DFT results

formula; symmetry; measured; theory; remark; formation energy [eV atom⁻¹]
ZnHfO3; R3c; -; mBEEF; doubtful: it includes the strain energy of another functional's geometry; -2.9
Sc3SiS2; Immm; -; SevenNet-0 (machine-learned potential); -; -1.5
Cd2ZnSe3; Imm2; -; r2SCAN+rVV10; -; -0.8
ZnBeSi2N4; I-4; -; r2SCANh; -; -1.2
Al2In3P4Sb; R3m; -; r²SCAN; -; -0.4
Tl2ScGaI6; R3; -; r2SCAN+rVV10; -; -0.9
ZrSeS; P3m1; -; PBE; -; -1.5
C3H5N7O7; Pc; -; r2SCAN+rVV10; -; -0.1
Li6CuB4O10; P-1; -; r2SCAN+U; -; -2.4
Na4HClBr2; P2/m; -; SevenNet-0 (machine-learned potential); -; -1.3
MoF5; C2/c; MoF5 (C2/m): formation enthalpy = -1387 kJ/mol (alkaline hydrolysis calorimetry); r2SCAN+U+rVV10; -; -2.6
BaHo2ZnO5; Pnma; -; RPBE; -; -2.7